## ScCu2 (I4/mmm)
DFT (PBEsol) results
lattice constant a: 3.254 Å
lattice constant c: 8.260 Å
density: 6.534 g/cm³
mean distance to the nearest neighbour: 2.644 Å

## MnRuAs (P4/nmm, tetragonal)
r2SCAN meta-GGA results
magnetic moment: 0.00 μB per atom
expt.: MnRuAs (P-62m): saturation moment per atom 1.32 μB (powder, saturation magnetization)

## MgSc3Hf4N8 (R-3m)
r2SCAN meta-GGA results
least plasma energy over polarisations: 5.76 eV
share of sunlight that a flat surface absorbs: 36 %
plasmonic quality −ε1/ε2 at 633 nm: 2.62
reflectance at 633 nm: 72 %
contrast of the reflectance between polarisations at 633 nm: 7 points
ratio of the second-greatest to the greatest of the three principal plasma energies: 1

## CoMnO3(OH) (Pm)
r2SCAN+U results
shear modulus: 140 GPa
Young's modulus: 339 GPa